Simulation summary

DFT (r2SCAN) gives Cu2ZnSiS4 (space group Pmn21) a high-frequency dielectric constant ε∞ (r2SCAN) of 6.64. r²SCAN+rVV10 with HSE06 band edges gives the tetragonal Na3PaF8(001)/hexagonal ZnO(11-20) heterojunction a ΔEv (Na3PaF8 relative to ZnO) of -3.06 eV and a ΔEc (Na3PaF8 relative to ZnO) of 0.73 eV. DFT (r2SCAN) gives Mn2CoAl (space group F-43m, #216) (uniaxial strain ε = -0.5% along [001]) a softest optical mode frequency at q = 0 (negative if unstable) of 168.2 cm-1. DFT (r2SCAN) gives TaNb4Si3 (space group I4/mcm, #140) an ε2^inter(3 eV) of 18 and an ε2^inter(5 eV) of 12. SevenNet-l3i5+D3(BJ) (machine-learned potential) predicts that BaSnZr2O6 (space group Imm2, #44) has a softest optical mode frequency at q = 0 (negative if unstable) of -25.92 cm-1. DFT (r2SCAN) predicts that KSnIO6 (space group P312, #149) has an electron density-of-states effective mass of 0.61 m_e, an effective density of states in the conduction band at room temperature of 1.2e+19 per cm³, a CB1–CB2 separation of 3.01 eV, a hole mass of 16 m_e, a DOS effective mass m*_DOS (holes) of 20 m_e and an effective density of states for holes at room temperature of 2.3e+21 per cm³. r²SCAN+rVV10 gives Cs4BiSbCl12 (space group I41/amd, #141) an energy above the convex hull of 0.0 meV/atom, a cohesive energy per atom of 3.08 eV atom⁻¹, a crystal density of 3.83 g/cc and a formation energy with SOC of -1.709 eV atom⁻¹. r²SCAN+U gives Sr2CoFeO6 (space group I4/mmm, #139) a magnitude of CQ(Co) of 100 MHz, a position of the highest-frequency peak in the cobalt NQR spectrum of 21.5 MHz, a principal EFG component Vzz at the Fe site of 4.15 ×10²¹ V/m² and an EFG asymmetry parameter η at the Fe site of 0.00. WC gives ZrNi2P2 (space group I4/mmm, #139) a formation energy from the elements of -0.95 eV atom⁻¹. r²SCAN+rVV10 gives Pnma Pd3B(010) on I-42d AgAlS2(103) a shortest nearest-neighbour distance across the interface of 2.35 Å and an interface dipole barrier of -1.31 eV. HSE06 with spin–orbit coupling gives mobile electrons in double perovskite Sr2CaWO6 (space group P21/c, #14) a Seebeck coefficient at room temperature and a carrier concentration of 1e+18 cm⁻³ of -543 uV/K, a Seebeck coefficient at room temperature and a carrier concentration of 1e+19 cm⁻³ of -350 uV/K, a Seebeck coefficient at room temperature and a carrier concentration of 1e+20 cm⁻³ of -186 uV/K and a Seebeck coefficient at room temperature and a carrier concentration of 1e+21 cm⁻³ of -87 uV/K. r²SCAN+U+rVV10 predicts that Cs3MoBr7 (space group Cm, #8) has an effective density of states for holes at room temperature of 7.7e+19 per cm³, a splitting between the top valence band and the next same-spin band of 0.13 eV and a depth of the opposite-spin valence-band top below the VBM of 0.25 eV. r²SCAN with HSE06 band edges gives a Br_Se center in Cs3B6H12Se4Br (space group P63mc, #186) (Wyckoff position 2b (1/3, 2/3, 0.28), in equilibrium with the host's decomposition products) a formation energy in the +1 charge state with the Fermi level at the valence band maximum of 0.42 eV and a formation energy in the -1 charge state with the Fermi level at the valence band maximum of 4.69 eV. DFT (r2SCAN) gives Zr4AlPN2 (space group P-6m2, #187) a theoretical band gap of 0.00 eV. DFT (r2SCAN) gives Y2Ru3Ge5 (space group Ibam) a shear modulus μ of 76.5 GPa, a modulus of elasticity in tension of 196 GPa, a Poisson's ratio (μ) of 0.28, a crystal density of 8.00 g/cc, a bulk modulus (K) of 147 GPa and an elastic anisotropy index Aᵁ of 0.14. hybrid DFT (HSE06) gives Rb4AgAuAs2 (space group C2/m, #12) a theoretical minimum vertical gap between the valence and conduction bands of 1.68 eV, a theoretical SOC-corrected band gap of 1.63 eV and a theoretical minimum direct band gap with spin-orbit coupling of 1.63 eV. hybrid DFT (HSE06) gives Si_Ga-Se_As in ZB gallium(III) arsenide a complex binding energy for Fermi energy at the valence band edge (energy cost of separating the pair) of -0.58 eV, a complex binding energy for Fermi energy at mid-gap (energy cost of separating the pair) of -0.58 eV, a complex binding energy for Fermi energy at the conduction band edge (energy cost of separating the pair) of -0.05 eV and a complex binding energy for neutral pair from neutral constituents (energy cost of separating the pair) of -0.05 eV. DFT (r2SCAN) gives Sc3Pt4Al7 (space group C2/m, #12) a stiffness matrix element C46 of 0.9 GPa. DFT-PBEsol predicts that a (110) film of Ba3Zn2Ge4 (about 8 Å thick (on the ordered crystal's own axes), with Hg for the outermost Zn) has a work function of 3.04 eV. DFT (r2SCAN) gives a dilute Zn solute in TaB (space group Cmcm) (remark: it replaces B) a dissolution energy at saturation of 1.58 eV and a relaxation volume ΔV_rel of 8.8 Å³ per solute atom. r²SCAN+rVV10 gives BaSnBi (space group Immm, #71) a ⟨ε2^inter⟩ (800–2500 nm) of 20. DFT (r2SCAN) gives Mg5AuGa2 (space group Pbam) an Au 5d PDOS per atom integrated over occupied states of 9.8, an occupied Au 5d band centre relative to EF of -5.25 eV, a Ga 4s PDOS per atom integrated over occupied states of 1.7, an occupied Ga 4s band centre relative to EF of -6.10 eV, a Ga 4p PDOS per atom integrated over occupied states of 3.3 and an occupied Ga 4p band centre relative to EF of -2.57 eV. PET-MAD-S 1.6 (machine-learned potential) predicts that LaPdAs (space group P-6m2, #187) has a Hill shear modulus of 37.81 GPa, an E_VRH of 98.58 GPa, a C11 of 152.6 GPa, a C12 of 77.80 GPa, a C13 of 46.96 GPa and a C33 of 118.9 GPa. r²SCAN with HSE06 band edges gives CdZnTe2(001) contacted by Nb (remark: this method failed a lab check: a barrier's change between two contacts on one III–V crystal; this method failed a lab check: a barrier's change between two nitrides or other such compounds on Si or Ge) a φBn of 0.71 eV and a φBp of 0.77 eV. hybrid DFT (HSE06) predicts that a neutral O vacancy (site 4 of 4) in Mn3TeO8 (space group P2) (24-atom cell, from the pure elements) (remark: doubtful: it includes the strain energy of another functional's geometry) has a formation energy E_f of 3.30 eV. r²SCAN+U predicts that delafossite copper(I) ferrite (space group R-3m, #166) has a μ0M of 0.00 T and an energy advantage of parallel spin alignment over the best alternative arrangement of -10 meV per magnetic atom. In experiments on it, the saturation moment per atom is 1.25 μB (delafossite, rhombohedral, powder, in a saturating field, 8 K, pulsed-field magnetization). r²SCAN+rVV10 predicts that Sb2Te2S (space group Pnma, #62) has a crystal density of 5.54 g/cc. r²SCAN shifted to the HSE06 gap predicts that γ-tantalum oxide nitride has a refractive index n (λ → ∞) of 2.48, a high-frequency dielectric constant ε∞ of 6.13, a RI at 589 nm of 2.61, a birefringence in the long-wavelength limit of 0.201, a birefringence at 589 nm of 0.262 and an Abbe number of 15. DFT (r2SCAN) gives Sc6MoBi2 (space group P-62m, #189) a spectral reflectance R(λ) at 450 nm of 45 %, a spectral reflectance R(λ) at 550 nm of 43 %, a spectral reflectance R(λ) at 633 nm of 53 % and a spectral reflectance R(λ) at 650 nm of 54 %. DFT (r2SCAN) gives the (001) surface of BaZnP2O7 (space group P-1) (ending in BaO over 2 O) a specific surface energy of 0.71 J/m^2. DFT (r2SCAN) predicts that Ta2Nb3W3 (space group Immm, #71) has an electronic density of states N(EF) with SO coupling of 0.79 per eV per atom and a cohesive energy including spin-orbit coupling of 7.13 eV atom⁻¹. DFT (r2SCAN) predicts that LaScTa2O8 (space group C2, #5) (ε_biax = -3% in the (100) plane) has a strain energy per atom of 22.92 meV/atom and an avg. in-plane stress (+ = tension) of -10.38 GPa.